DFT results

Within r2SCAN, triclinic Ga2CuSeS3 [P1] is found to have a mean atomic volume of 21.2 Å³/atom.
rhombohedral Ba-Mg-Al compound Ba2Mg3Al [R-3m] was studied in r2SCAN, where its mean atomic volume equals 31.6 Å³/atom. As measured, Ba2Mg3Al (P63/mmc) has a volume of 29.41 Å³/atom (293 K, diffraction).
trirutile-type Bi2MgO6 was studied in r2SCAN, where its mean atomic volume equals 12.8 Å³/atom.
monoclinic nickel bismuth arsenide (NiBiAs) [P21/c] was studied in r2SCAN, where its imaginary part of the interband dielectric function at 3 eV equals 20 and its imaginary part of the interband dielectric function at 5 eV equals 7.2.